intermetallic Ba2Ir2Ga [C2/c] by r2SCAN -> mean interband ε″ (800–2500 nm) 19
Zr3NiAl3Ge2 (zirconium nickel aluminum germanide) [P-62m] by r2SCAN -> Zr 4d contribution to N(EF) in states per eV per Zr atom 0.95, Ni 3d contribution to N(EF) in states per eV per Ni atom 0.57, Al 3p contribution to N(EF) in states per eV per Al atom 0.14, Ge 4s contribution to N(EF) in states per eV per Ge atom 0.008, Ge 4p contribution to N(EF) in states per eV per Ge atom 0.087
Th4Si3S [Cmmm] by r2SCAN -> crystal density 8.08 g/cc, formation energy ΔEcp relative to the most competing phases 9 meV/atom, E_coh per atom 6.18 eV per atom, total density of states (TDOS) at EF 0.43 per eV per atom
Na3CrV2S6 [C2/m] by r2SCAN -> electron density-of-states effective mass 1.8 mₑ, conduction band effective density of states Nc at room temperature 6e+19 cm^-3, spacing of the two lowest conduction bands in the spin channel of the CBM 0.45 eV, separation between the spin-up and spin-down conduction band minima 0.95 eV, hole effective mass 1.6 mₑ, mh* (DOS) 2.8 mₑ
InAl4As4Sb [R3m], in the InAl4P4Sb lattice by r2SCAN (remark: without LO-TO splitting) -> highest optical phonon frequency at Γ 417 cm⁻¹
BiBO3 [P21/c] by r²SCAN+rVV10 -> K0 71 GPa
RbGaH3 (rubidium gallium hydride) [P2_1/c] by r²SCANh -> average volume per atom 18.7 A^3/atom
MgY3N (magnesium yttrium nitride) [Pm-3m] by LDA -> lowest Γ-point phonon frequency excluding acoustic modes (imaginary reported as negative) 118.0 cm⁻¹
intermetallic NbNiIn [F-43m] by r2SCAN -> Pugh's ductility index (B/G) 2.02, longitudinal wave velocity 5.45 km/s, transverse speed of sound 2.98 km/s, average speed of sound 3.32 km/s, Debye temperature TD 380 K, theoretical minimum κL 0.94 W/(m·K)
Hg3P2I2 [R-3m] by r²SCAN+rVV10 -> K0 46 GPa
La2N2S [C2/c] by r2SCAN -> stiffness coefficient c44 52.5 GPa, stiffness coefficient c55 57.7 GPa, stiffness coefficient c66 63.1 GPa, stiffness coefficient c15 6.3 GPa, stiffness coefficient c25 -3.5 GPa, stiffness coefficient c35 23.1 GPa
intermetallic Ca5Au6Zn [Immm] by r2SCAN -> plasma energy ħω_p 4.36 eV, √⟨v_F²⟩ 5.62 ×10⁵ m/s, product of electrical resistivity ρ and carrier mean free path λ 16.1 ×10⁻¹⁶ Ω m², smallest intraband plasma frequency 3.79 eV, maximum plasma frequency 5.19 eV, best-axis ρλ 12.4 ×10⁻¹⁶ Ω m²
CsEr2Cu3Se5 (cesium erbium copper selenide) [Cmcm] by r2SCAN -> average volume per atom 23.4 A^3/atom [lab value: volume = 23.57 Å³/atom (diffraction)]
Ba2ZnN2 (barium zinc nitride) [I4/mmm] by r2SCAN -> F_vib(50 K) 38 meV/atom, F_vib(100 K) 34 meV/atom, F_vib(200 K) 13 meV/atom, F_vib(298 K) -18 meV/atom, F_vib(600 K) -153 meV/atom, F_vib(1000 K) -390 meV/atom
Hf2VS4Se2 [C2/m], two-dimensional structure, number of layers: 2 by rVV10 -> cleavage energy 0.43 J m-2
CoNiCu2 [I-4m2] by EAM (force field) -> lowest Γ-point phonon frequency excluding acoustic modes (imaginary reported as negative) 192.2 cm⁻¹
ordered Ba0.5Sr0.5As3 [Cm] by r²SCAN + spin-orbit coupling (remark: The undoped crystal's own electrons and holes change the coefficient by 10 μV/K or more up to 10²⁰ per cm³ at 300 K, up to 10²⁰ at 600 K and up to 10²⁰ at 900 K, and the second set's often at heavier doping and lower temperature too. Those values, of which some even have their sign reversed, hang on the overlap, and on giving electrons and holes the same relaxation time. r2SCAN can close a real gap. HSE06 gives these bands a gap of 0.03 eV) -> thermoelectric power of the undoped crystal at room temperature 12 uV/K, thermoelectric power of the undoped crystal at 600 K 3 uV/K, thermoelectric power of the undoped crystal at 900 K -11 uV/K
GaCrV3Se8 (gallium chromium vanadium selenide) [R3m], 300 K by r2SCAN -> κL ∥ a (within one 100 nm grain) 3.0 W/(m·K), single-grain lattice thermal conductivity κl (b axis, 100 nm grain) 3.0 W/(m·K), c-axis lattice thermal conductivity of a single 100 nm grain 2.9 W/(m·K)
intermetallic Sr3Pt2Zn9 [Immm] by r2SCAN -> Sr 4d contribution to N(EF) in states per eV per Sr atom 0.59, Pt 5d contribution to N(EF) in states per eV per Pt atom 0.21, Zn 3d contribution to N(EF) in states per eV per Zn atom 0.006
ordered Hg0.5Zn0.5S [P6_3mc], in the HgZnSe2 lattice by Stillinger-Weber (force field) -> VRH shear modulus G 28.88 GPa, Hill-averaged Young's modulus 73.57 GPa, C11 96.66 GPa, C12 37.16 GPa, C13 30.42 GPa, C33 97.84 GPa
intermetallic Zr2Pd3 [I4/mmm] by r2SCAN -> lightness in the CIE L*a*b* color space 67, CIELAB a* 7, b* value -1, C*ab 7
YFe2Ge2 [I4/mmm], (101) surface, ending in half a plane of Y over Fe by r2SCAN -> surface energy γ 1.66 J m-2
MgH2Cl2 [C2/m] by r²SCAN+rVV10 -> closest H–H contact distance 0.74 Å, Mg–Cl nearest-neighbor distance 2.50 Å
Sc3NiSi3 (scandium nickel silicide) [C2/m] by PBEsol -> computed energy band gap 0.00 eV